Formula, Symmetry, Case, Theory, Remark, Result, experimental value
C6H6N4O2, #2, +1.5% biaxial strain in the (001) plane, HSE06+D3, -, lattice constant a 5.095 Å; lattice constant b 7.146 Å; lattice constant c 9.970 Å; density 1.642 g/cm³; mean distance to the nearest neighbour 1.149 Å; shortest distance from N to its first shell of neighbours 1.010 Å, "C6H6N4O2 (P-1): a = 5.025, b = 7.098, c = 10.12 Å (single crystal, 153 K, single-crystal diffraction, on the paper's own axes)"
CuSnO5As, #15, -, r2SCAN, -, volume 13.2 Å³/atom, -
AlCsP2S7, #5, -, r²SCAN+rVV10, -, electron density of states mass 4.6 m_e; effective density of conduction states at 300 K 2.5e+20 per cm³; distance to the next conduction band 0.21 eV; hole mass 3.0 m_e; hole density of states mass 4.2 m_e; effective density of valence states at 300 K 2.2e+20 per cm³, -
AlFe6Si, #123, -, LDA, doubtful: it includes the strain energy of another functional's geometry, formation energy -0.20 eV/atom, -